DFT-HSE06 gives Au2GaAsSe4 [I-4] a cell volume per atom of 26.0 Å³ per atom. DFT-PBEsol predicts that rhombohedral La2CoSn [R3m, No. 160] (+0.8% biaxial strain parallel to (11-20)) has a cell volume per atom of 24.1 Å³ per atom. DFT-r2SCAN predicts that tetragonal Ag12Ga3Sn [P4/mmm, No. 123] has a cell volume per atom of 17.4 Å³ per atom. DFT-r2SCAN predicts that La16Co5Ir3 [Cm] has a cell volume per atom of 32.0 Å³ per atom. r2SCAN+rVV10 gives monoclinic RbInP2S7 [C2, No. 5] a cell volume per atom of 25.1 Å³ per atom. DFT-r2SCAN predicts that monoclinic Sr2Mg3Cu2 [C2/m, No. 12] has a cell volume per atom of 25.4 Å³ per atom. PET-MAD-S 1.6 (machine-learned potential) gives orthorhombic Ti3VSiC2 [Cmcm, No. 63] a cell volume per atom of 12.2 Å³ per atom. MS-PBEl gives tetragonal RbF2 [I4/mmm, No. 139] (+1% uniaxial strain parallel to [100]) a cell volume per atom of 21.6 Å³ per atom. PBEsol+SOC gives cubic Nb2MoAu [Fm-3m, No. 225] a cell volume per atom of 17.0 Å³ per atom. DFT-r2SCAN predicts that tetragonal Y5Pd4Al [P4/mmm, No. 123] has a cell volume per atom of 21.9 Å³ per atom. vdW-DF-cx predicts that orthorhombic KGaSnSe4 [I222, No. 23] has a cell volume per atom of 30.3 Å³ per atom. DFT-r2SCAN predicts that tetragonal Ba3Sc2Cr2As2O5 [I4/mmm, No. 139] has a cell volume per atom of 17.9 Å³ per atom. DFT-PBEsol predicts that Al5N2PAs2 [R3m] (R3m order with 10% unlike pairs) has a cell volume per atom of 17.0 Å³ per atom. Measurements on unstrained MnNi3 (Pm-3m) find a volume of 11.60 Å³/atom (diffraction). DFT-HSE06 gives L12 MnNi3 [Pm-3m, No. 221] (+1% uniaxial strain parallel to [110]) a cell volume per atom of 11.6 Å³ per atom. r2SCAN+rVV10 predicts that a substitutionally disordered alloy of Cd0.75Ti0.25S [P63mc, No. 186] has a cell volume per atom of 24.6 Å³ per atom. PET-MAD-S 1.6+D3(BJ) (machine-learned potential) predicts that rhombohedral CsAsTe2 [R3m, No. 160] has a cell volume per atom of 34.9 Å³ per atom. DFT-r2SCAN predicts that tetragonal Hf3Ga2 [P4/mbm, No. 127] has a cell volume per atom of 19.1 Å³ per atom. GAM gives orthorhombic ordered SrSe0.4S0.4Te0.2 [Immm, No. 71] a cell volume per atom of 32.3 Å³ per atom. r2SCAN+rVV10 predicts that trigonal BiGeSe4 [P3, No. 143] has a cell volume per atom of 26.5 Å³ per atom. DFT-r2SCAN predicts that hexagonal ordered NaZnP0.5As0.5 [P-6m2, No. 187] has a cell volume per atom of 20.7 Å³ per atom. DFT-PBEsol gives Ti2Ta2Cr [P-1] a cell volume per atom of 15.8 Å³ per atom. r2SCANh gives Heusler Ru2TiSn [Fm-3m] a cell volume per atom of 15.1 Å³ per atom. GAM predicts that trigonal Ga2B4N3P3 [P3m1, No. 156] has a cell volume per atom of 11.7 Å³ per atom. r2SCAN+rVV10 gives tetragonal Ba3InSe4Br [I4/mcm, No. 140] a cell volume per atom of 31.2 Å³ per atom.